HfMn2Si2 (I4/mmm) by r2SCAN + SOC -> spin magnetisation 0.71 T
CoRhAs (Pnma) by r2SCAN + SOC -> spin magnetisation 0.25 T
gadolinium chromate(V) (GdCrO4) (I4122) by r2SCAN + SOC -> spin magnetisation 1.14 T [experimental value: GdCrO4 (I41/amd): saturation moment per atom 1.312 μB (powder, 4 K, SQUID magnetometry at 9 T)]
Ti4MnSb2 (I4/mcm) by r2SCAN + SOC -> spin magnetisation 0.08 T
inverse Heusler Mn2RhGa (F-43m) by r2SCAN + SOC -> spin magnetisation 0.14 T
RbVBrCl4 (C2/m) by r2SCAN + SOC -> spin magnetisation 0.05 T
MnNi3 (Cmmm) by r2SCAN + SOC -> spin magnetisation 1.48 T [experimental value: MnNi3 (Pm-3m): saturation magnetisation 1.09 T (0 K, atomically ordered, absolute saturation)]
FeNi3Al (C2/m) by r2SCAN + SOC -> spin magnetisation 0.79 T
Ni2MnGa (I4/mmm) by r2SCAN + SOC -> spin magnetisation 1.15 T [experimental value: Ni2MnGa (Heusler, Fm-3m): saturation magnetisation 0.603 T (290 K)]
MnCo3 (Immm) by r2SCAN + SOC -> spin magnetisation 2.31 T [experimental value: Co0.75Mn0.25 (alloy, Fm-3m): saturation moment per atom 0.5 μB (magnetisation)]
Fe5Pt4 (I4/mmm) by r2SCAN + SOC -> spin magnetisation 1.57 T
Ni2Pd3 (C2/c) by r2SCAN + SOC -> spin magnetisation 0.47 T
FePd12Bi3 (P4/mmm) by r2SCAN + SOC -> spin magnetisation 0.18 T
Ti3NbCo (C2/m) by r2SCAN + SOC -> spin magnetisation 0.08 T
Fe2Pd5Pt (Pbam) by r2SCAN + SOC -> spin magnetisation 0.92 T
CeMg2Ni9 (R-3m) by r2SCAN + SOC -> spin magnetisation 0.19 T
Fe3CoRh12 (P4/mmm) by r2SCAN + SOC -> spin magnetisation 0.44 T
Mn2TaGa (Fm-3m) by r2SCAN + SOC -> spin magnetisation 1.02 T
Zr3VFe4 (P4/mmm) by r2SCAN + SOC -> spin magnetisation 0.29 T
Hf2Fe5B4 (Fmmm) by r2SCAN + SOC -> spin magnetisation 0.28 T
Y3Co8 (Im-3m) by r2SCAN + SOC -> spin magnetisation 0.82 T
MgRhPd14 (Amm2) by r2SCAN + SOC -> spin magnetisation 0.28 T
ScMgCo (Cmcm) by r2SCAN + SOC -> spin magnetisation 0.16 T
CoNi5 (C2/m) by r2SCAN + SOC -> spin magnetisation 0.99 T